Reported measurements

| formula | unit cell volume, lab-measured |
|---|---|
| Sr3Sn5 (Cmcm, 32 atoms per cell, diffraction) | 988.9 Å³, or 30.90 Å³ per atom |
| FeAl2O4 (hercynite, spinel, Fd-3m, 56 atoms per cell, 298 K, X-ray diffraction) | 541.3 Å³, or 9.67 Å³ per atom |
| Sc3PbB (Pm-3m, Z = 1, diffraction) | 98.74 Å³, or 19.75 Å³ per atom |
| Ni (hexagonal, P63/mmc, 2 atoms per cell, condensed from nickel vapour) | 22.14 Å³, or 11.07 Å³ per atom |
| AgPH15C6N3F6 (P-1, 64 atoms per cell, 150 K, diffraction) | 578.5 Å³, or 9.04 Å³ per atom |
| C6H6O7 (P212121, 76 atoms per cell, 292 K, diffraction) | 732.7 Å³, or 9.64 Å³ per atom |
| Rh (fcc, Fm-3m, 4 atoms per cell) | 55.31 Å³, or 13.83 Å³ per atom |
| Na2S2O3 (P21/c, Z = 4, diffraction) | 442.8 Å³, or 15.81 Å³ per atom |
| Fe3Al (cubic, Fm-3m, 16 atoms per cell) | 196.3 Å³, or 12.27 Å³ per atom |
| KFe3(SO4)2(OH)6 (jarosite, R-3m, hexagonal axes, 78 atoms per cell, natural) | 797.8 Å³, or 10.23 Å³ per atom |
| SmNiO3 (Pnma, 20 atoms per cell, diffraction) | 219.2 Å³, or 10.96 Å³ per atom |
| TbTl3 (Pm-3m, Z = 1, diffraction) | 102.6 Å³, or 25.66 Å³ per atom |
| Tl2Mo9S11 (R-3, hexagonal axes, Z = 6, diffraction) | 2651 Å³, or 20.09 Å³ per atom |
| SrCuP (P63/mmc, 6 atoms per cell, X-ray diffraction) | 124.7 Å³, or 20.78 Å³ per atom |
| Sr5Cr3ClO12 (P63, 42 atoms per cell, diffraction) | 650.6 Å³, or 15.49 Å³ per atom |
| C11H8O3 (P-1, 44 atoms per cell, 273 K, diffraction) | 436.6 Å³, or 9.92 Å³ per atom |
| SiH20C24 (P-421c, 90 atoms per cell, 293 K, diffraction) | 925.8 Å³, or 10.29 Å³ per atom |
| Cu12As4S13 (tennantite, tetrahedrite type, I-43m, 58 atoms per cell) | 1058 Å³, or 18.24 Å³ per atom |
| OsS2 (Pa-3, Z = 4, diffraction) | 177.4 Å³, or 14.78 Å³ per atom |
| Ti5Si3 (D8_8 (Mn5Si3 type), P63/mcm, Z = 2) | 249.1 Å³, or 15.57 Å³ per atom |
| AgI (sphalerite, F-43m, 8 atoms per cell, 298 K) | 271.2 Å³, or 33.90 Å³ per atom |
| Tm3Al5O12 (garnet, Ia-3d, 160 atoms per cell) | 1709 Å³, or 10.68 Å³ per atom |
| SrGa2H2 (P-3m1, Z = 1, diffraction) | 78.54 Å³, or 15.71 Å³ per atom |
| AmI3O9 (P21/c, 52 atoms per cell, 203 K, diffraction) | 800.1 Å³, or 15.39 Å³ per atom |
| Fe5Si3 (hexagonal P6_3/mcm, P63/mcm, Z = 2, powder, 298 K, synchrotron x-ray diffraction) | 187.1 Å³, or 11.70 Å³ per atom |
| EuCo2As2 (ThCr2Si2 type, I4/mmm, 10 atoms per cell, single crystal, 293 K, single-crystal X-ray diffraction) | 177.7 Å³, or 17.77 Å³ per atom |
| CsMgCl3 (P63/mmc, 10 atoms per cell, single crystal, single-crystal X-ray diffraction) | 282.1 Å³, or 28.21 Å³ per atom |
| ZnSnSb2 (I-42d, Z = 4, 295 K, powder XRD) | 495.8 Å³, or 30.99 Å³ per atom |
| MnO2 (high-temperature cubic, Fd-3m, Z = 16) | 518.9 Å³, or 10.81 Å³ per atom |
| BaRuO3 (P63/mmc, Z = 4, synchrotron X-ray powder diffraction) | 270.5 Å³, or 13.52 Å³ per atom |
| Rb (bcc, Im-3m, 2 atoms per cell, 0 K) | 174.2 Å³, or 87.10 Å³ per atom |
| Se (trigonal (A8), P3121, 3 atoms per cell) | 81.79 Å³, or 27.26 Å³ per atom |